Simulation summary

Compound, Space group, Case, lab value, Functional, Remark, Result
orthorhombic Rb2NaNbS4, "Fddd, #70", -, -, r²SCAN+rVV10, -, volume 31 Å^3/atom
YRuPd2Ga4, R-3m, -, -, DFT (r2SCAN), -, main component Vzz of the EFG tensor at Y 3.26 ×10²¹ V/m²; EFG asymmetry (Y) 0.00; main component Vzz of the EFG tensor at Ru -0.63 ×10²¹ V/m²; EFG asymmetry (Ru) 0.00; magnitude of CQ(Ru) 7.04 MHz; highest pure quadrupole resonance frequency of ruthenium 2.11 MHz
monoclinic RaCuFeF7, "C2, #5", -, -, hybrid DFT (HSE06), -, computed electronic band gap 4.3 eV
La2MgRhO6, P21/c, -, -, hybrid DFT (HSE06), -, CBM effective mass 4.10 m_0
orthorhombic Mn2Fe3Pt2Ni, "Pmm2, #25", at p = 3 GPa, -, DFT (r2SCAN), not the ground state, total magnetic moment per atom 2.3 Bohr magnetons per atom
monoclinic Ba2Cd2Sb3, "C2/m, #12", -, -, r²SCAN+rVV10, -, formation enthalpy -0.9 eV atom⁻¹
rhombohedral Rb2CaHf3O8, "R3m, #160", -, -, DFT (r2SCAN), -, energy above hull (E_hull) 66 meV/atom; cohesive energy 6.46 eV atom⁻¹; mass density 5.79 g/cm^3; DFT+SOC formation energy -3.218 eV atom⁻¹
monoclinic KYP2S7, "P21/c, #14", -, -, DFT (r2SCAN), -, avg. Bader charge (K) 0.86 e; avg. Bader charge (Y) 2.06 e; avg. Bader charge (P) 1.64 e; avg. Bader charge (S) -0.89 e
rhombohedral ordered Mg0.5Cd0.5O, "R-3m, #166", n-type carriers, -, HSE06+SOC, -, Seebeck coefficient S at T = 900 K and doping concentration 1e+18 cm⁻³ -466 μV K⁻¹; Seebeck coefficient S at T = 900 K and doping concentration 1e+19 cm⁻³ -272 μV K⁻¹; Seebeck coefficient S at T = 900 K and doping concentration 1e+20 cm⁻³ -107 μV K⁻¹
monoclinic GdHfF7, "P21, #4", -, -, DFT (r2SCAN), -, main component Vzz of the EFG tensor at Gd 8.27 ×10²¹ V/m²; EFG asymmetry (Gd) 0.78; magnitude of CQ(Gd) 254 MHz; highest pure quadrupole resonance frequency of gadolinium 139 MHz; main component Vzz of the EFG tensor at Hf 4.37 ×10²¹ V/m²; EFG asymmetry (Hf) 0.84
MnP-type zirconium monotelluride, -, -, -, DFT (r2SCAN), -, formation enthalpy -1.0 eV atom⁻¹
cubic TiRuTe, "F-43m, #216", -, -, DFT (r2SCAN), -, maximum Pockels coefficient r_max 1.15 pm/V; (n³r)_max 81.8 pm/V; highest n³r normalized by the relative permittivity in the field direction 2.79 pm/V; refractive index n 4.147
monoclinic HgCd2STe2, "C2, #5", -, -, DFT (r2SCAN), -, harmonic mean of the directional hole effective masses 0.446 m_0; Hill shear modulus 17.78 GPa; Hill-averaged Young's modulus 46.18 GPa; polycrystalline Poisson's ratio ν (Hill average) 0.299; longitudinal sound speed in the polycrystalline material 2.990 km s⁻¹
orthorhombic Ga2SSe2, "Imm2, #44", "Te on the Se site (Te_Se), 1-in-18 replacement", -, hybrid DFT (HSE06), doubtful: it includes the strain energy of another functional's geometry, substitution energy 0.6 eV
Sc3Rh2Al9, Immm, -, -, DFT (r2SCAN), -, main component Vzz of the EFG tensor at Rh -5.73 ×10²¹ V/m²; EFG asymmetry (Rh) 0.65
monoclinic RbBaVS4, "P21/m, #11", -, -, r²SCAN+rVV10, -, CBM effective mass 2.70 m_0
tetragonal TiTaNiGa5, "P4/mmm, #123", at the lattice parameters of TiTaNiAl5, -, DFT-PBEsol, -, computed electronic band gap 0.0 eV
hexagonal ZnMoN2, "P63/mmc, #194", +1.5% isotropic strain within the (10-10) plane, -, DFT-PBEsol, -, lowest zone-center optical phonon frequency (negative if imaginary) 46.24 cm⁻¹
monoclinic C5H7BClNO2, "Pc, #7", -, -, r²SCAN+rVV10, -, energy above hull (E_hull) 205 meV/atom; cohesive energy 4.86 eV atom⁻¹; mass density 1.56 g/cm^3
orthorhombic ScCoGe, "Pnma, #62", -, -, DFT-PBEsol, -, B0 142 GPa
L10 CoPt, P4/mmm, -, "ordered moment 1.7 μB (for Co, on a powder)", LAK, -, DOS near EF (about ±0.2 eV) 0.789 states/eV per atom; Fermi velocity averaged over the Fermi surface 4.461 10⁵ m/s; spin polarization P close to the Fermi level -65.39 %; highest spin moment of any atom 2.288 μB
orthorhombic Rb2CoO3, "Cmce, #64", at a temperature of 300 K, -, r²SCAN+U, -, frequency at 50% cumulative lattice thermal conductivity 34 cm⁻¹; frequency at 90% cumulative lattice thermal conductivity 158 cm⁻¹
hexagonal Mg2Pt2AlGa, "P-6m2, #187", "(1,1) superlattice", -, hybrid DFT (HSE06), doubtful: it includes the strain energy of another functional's geometry, formation enthalpy -0.8 eV atom⁻¹
diamond cubic Si, Fd-3m, Au on Si's site next to Sb on Si's site, -, hybrid DFT (HSE06), -, E(0/1+) - E_VBM 0.31 eV; E_CBM - E(0/1+) 0.84 eV; E(1-/0) - E_VBM 0.77 eV; E_CBM - E(1-/0) 0.38 eV